Within r2SCAN, orthorhombic GdGePb$_8$ (Cmcm, #63) is found to have a largest atomic moment of 7.14 μB, a magnetisation of 0.00 T, a size of the spin polarisation at Fermi level of 0.0 % and a lead of parallel spins over the best other order of -6 meV per magnetic atom.
K2Pu3O10 (I4/mmm) was studied in r2SCAN (remark: the magnetic order is undecided), where its largest atomic moment equals 3.23 μB, its magnetisation equals 0.31 T, its size of the spin polarisation at Fermi level equals 100 % and its lead of parallel spins over the best other order equals 0.0 meV per magnetic atom.
Within PBE, hexagonal Br$_3$CsTi (P6$_3$/mmc, #194) is found to have a largest atomic moment of 1.31 μB, a magnetisation of 0.00 T and a lead of parallel spins over the best other order of -35 meV per magnetic atom.
Within r2SCAN, trigonal BaCoO$_2$ (P3$_1$21, #152) is found to have a largest atomic moment of 2.22 μB and a magnetisation of 0.00 T.
MoF3 (Pm-3m) was studied in PBE, where its largest atomic moment equals 1.59 μB, its magnetisation equals 0.00 T and its lead of parallel spins over the best other order equals -237.1 meV per magnetic atom. When MoF3 (distorted ReO3 type, R-3c) is measured, the ordered moment is 3 μB (for Mo).
monoclinic Bi$_2$MnSe$_4$ (C2/m, #12) was studied in r2SCAN+rVV10, where its largest atomic moment equals 4.38 μB, its magnetisation equals 0.00 T and its lead of parallel spins over the best other order equals -14 meV per magnetic atom. Experimentally, it has an ordered moment of 3.45 μB (single crystal, for Mn, 4.2 K, single-crystal neutron diffraction).
Within r2SCAN+rVV10, rhombohedral ordered MnSe$_{0.5}$S$_{0.5}$ (R$\bar{3}$m, #166) is found to have a largest atomic moment of 4.29 μB, a magnetisation of 0.00 T and a lead of parallel spins over the best other order of -116 meV per magnetic atom.
rhombohedral ordered Rb$_{0.5}$Li$_{0.5}$CrO$_2$ (R$\bar{3}$m, #166) was studied in r2SCAN+U, where its largest atomic moment equals 2.46 μB, its magnetisation equals 0.00 T and its lead of parallel spins over the best other order equals -6 meV per magnetic atom.